DFT results

* Fe$_2$NiBe$_4$Si$_2$ in Fddd, #70: DFT (r2SCAN) calculated energy gap 0.50 eV
* BN in F-43m: hybrid DFT (HSE06) calculated energy gap 5.81 eV [lab value: band gap = 6.4 eV (zincblende, 300 K, indirect)]
* Li$_5$Ca$_2$Zr$_3$N$_7$ in R3m, #160: hybrid DFT (HSE06) calculated energy gap 1.56 eV
* NaNi4O4F in I4/mmm: hybrid DFT (HSE06) calculated energy gap 4.27 eV
* Yb$_2$InBr$_5$ in I4/mcm, #140: hybrid DFT (HSE06) calculated energy gap 2.57 eV
* zinc blende InP in F$\bar{4}$3m, #216, (111) plane strained biaxially by -1%: GW (G0W0@PBE) calculated energy gap 1.33 eV [lab value: unstrained InP (zincblende, F-43m): band gap = 1.42 eV]
* alpha-Ga$_2$O$_3$ in R$\bar{3}$c, #167: DFT-PBEsol calculated energy gap 2.67 eV [lab value: band gap = 5.1 eV (α, corundum)]
* cubic CdF$_2$, uniaxial strain ε = -2% along [001]: HSE06@PBE calculated energy gap 5.15 eV [lab value: unstrained CdF2 (Fm-3m): band gap = 8.0 eV (approximate)]
* ordered Ba$_{0.5}$Sr$_{0.5}$TiO$_3$ in Amm2, #38, (001) plane strained biaxially by -1.2%: DFT-PBEsol calculated energy gap 2.01 eV [lab value: Ba0.5Sr0.5TiO3 (alloy, Pm-3m): band gap = 3.46 eV (film, optical absorption edge)]
* LaAlSnS4 in P21: hybrid DFT (HSE06) calculated energy gap 3.01 eV
* TaOBr$_3$ in Immm, #71: HSE06+D3 calculated energy gap 3.17 eV
* Rb$_2$NaOsO$_6$ in Fmm2, #42: DFT (r2SCAN) calculated energy gap 1.20 eV
* wurtzite AlN in P63mc, +0.5% biaxial strain in the (0001) plane: HSE06@PBE calculated energy gap 5.42 eV [lab value: unstrained AlN (adamantine, P63mc): band gap = 6.2 eV (300 K)]
* AgReO4 in I41/a: hybrid DFT (HSE06) calculated energy gap 3.59 eV
* Cu$_2$MgS$_2$ in I$\bar{4}$2d, #122: hybrid DFT (HSE06) calculated energy gap 2.81 eV
* KSnTaS5 in P1: hybrid DFT (HSE06) calculated energy gap 2.27 eV